compound	symmetry	case	expt.	method	result
B1 ZnO	-	at 12 GPa	ZnO (Fm-3m): bulk modulus 202.5 GPa (powder, 300 K, high-pressure X-ray diffraction)	PET-OMAD-S (machine-learned potential)	compression modulus 240 GPa
BaWO₄	P6₂22	-	-	r2SCAN	net magnetization 0.0 μB per atom
CdSiTe₃	C2/m	-	-	r2SCAN+rVV10	enthalpy of formation -0.2 eV atom⁻¹
Zn₃InGaS₅	R3m	-	-	r2SCAN+rVV10, averaged at 300 K	avg. m_h* 0.92 m_e
TlC3F	R-3m	-	-	r2SCAN+rVV10	calculated density 5.42 g cm⁻³; E_compound − E_competing phases 41 meV/atom; cohesive energy (E_coh) 5.99 eV atom⁻¹; density of states at the Fermi energy 0.00 per eV per atom
bcc V	-	-	band gap 0 eV (a metal, no gap)	PW91	calculated band gap E_g 0.0 eV
chalcopyrite LiAlTe₂	-	-	-	PBEsol	volume 30 A^3/atom
BaO	P4/nmm	-	BaO (Fm-3m): band gap 4.2 eV (single crystal)	HSE06	calculated band gap E_g 3.3 eV